Computed values

| crystal | space group | system | method | remark | result | expt. |
|---|---|---|---|---|---|---|
| monoclinic K2PbNpS4 | P2/m, #10 | - | r2SCAN+rVV10 | - | mean Bader basin volume (K) 21.2 Å³; mean Bader basin volume (Pb) 24.7 Å³; mean Bader basin volume (Np) 19.7 Å³; mean Bader basin volume (S) 32.6 Å³ | - |
| tetragonal TaNb2Ru5B2 | P4/mbm, #127 | - | r2SCAN meta-GGA | - | reflectance (450 nm) 57 %; reflectance (550 nm) 58 %; reflectance (633 nm) 56 %; reflectance (650 nm) 56 % | - |
| chalcopyrite ZnSnAs2 | I-42d | - | GGA-PBEsol | - | lattice constant a 5.837 Å; lattice constant c 11.76 Å | a = 5.851, c = 11.703 Å (experimental value quoted from earlier work) |
| orthorhombic KNa2AgBr4 | Cmcm, #63 | - | r2SCAN with spin–orbit coupling | - | r2SCAN gap with the coupling 3.39 eV | - |
| orthorhombic Sc3HfPt4 | Pmmm, #47 | - | r2SCAN meta-GGA | - | electrons per atom (filled shells, Sc 3d) 1.8; band centre from the Fermi level (filled shells, Sc 3d) -3.04 eV; electrons per atom (filled shells, Hf 5d) 2.9; band centre from the Fermi level (filled shells, Hf 5d) -3.64 eV; electrons per atom (filled shells, Pt 5d) 9.0; band centre from the Fermi level (filled shells, Pt 5d) -3.93 eV | - |
| monoclinic HfPtSnS6 | Cm, #8 | - | TM | - | electron effective mass 1.13 electron masses | - |
| amorphous SiO2-Al2O3-P2O5 (molar ratio 68.4:19.1:12.5) | - | - | r2SCAN meta-GGA | a learned potential made the glass | static dielectric constant 4.32 | - |
| monoclinic KYW2O8 | - | calculated at 600 K | r2SCAN meta-GGA | - | lattice thermal conductivity (a) 1.5 W/(m K); lattice thermal conductivity (b) 1.2 W/(m K); lattice thermal conductivity (c) 2.0 W/(m K) | - |
| monoclinic MoAl3 | C2/m, #12 | - | r2SCAN meta-GGA | - | mean on site force constant (Mo) 256 N/m; mean on site force constant (Al) 148 N/m | - |
| monoclinic NbVGe4 | C2/m, #12 | - | r2SCAN meta-GGA | - | states at the Fermi level per eV per atom of its element (Nb 4d) 0.58; states at the Fermi level per eV per atom of its element (V 3d) 0.92; states at the Fermi level per eV per atom of its element (Ge 4s) 0.018; states at the Fermi level per eV per atom of its element (Ge 4p) 0.12 | - |
| triclinic PtSnO | P-1, #2 | - | r2SCAN+rVV10 | - | volume 15.1 Å³ per atom | - |
| monoclinic Hf6Si2BC | C2/m, #12 | - | PET-OMat-S (machine-learned potential) | - | volume 16.9 Å³ per atom | - |
| trigonal SrAs2O6 | P-31m, #162 | O_i | r2SCAN with HSE06 band edges | - | unpaired electrons (charge +2) 2; unpaired electrons (charge +1) 1; unpaired electrons (charge 0) 0.00; unpaired electrons (charge -2) 0.00 | - |
| Ga4Al2As3Sb3 | P3m1 | - | MACE-MPA-0 (machine-learned potential) | - | formation energy -0.24 eV per atom | - |
| MgNi6In8 | R-3 | - | r2SCAN meta-GGA | - | absorption of a small sphere in water (400 to 700 nm) 15 μm²/μm³; absorption of a small sphere in water (700 to 1350 nm) 7.6 μm²/μm³ | - |
| monoclinic Co3Cr(PO4)4 | Pm, #6 | - | r2SCAN+U | - | nearest neighbours (P–O) 1.51 Å; nearest neighbours (Co–O) 1.84 Å; nearest neighbours (Cr–O) 1.93 Å | - |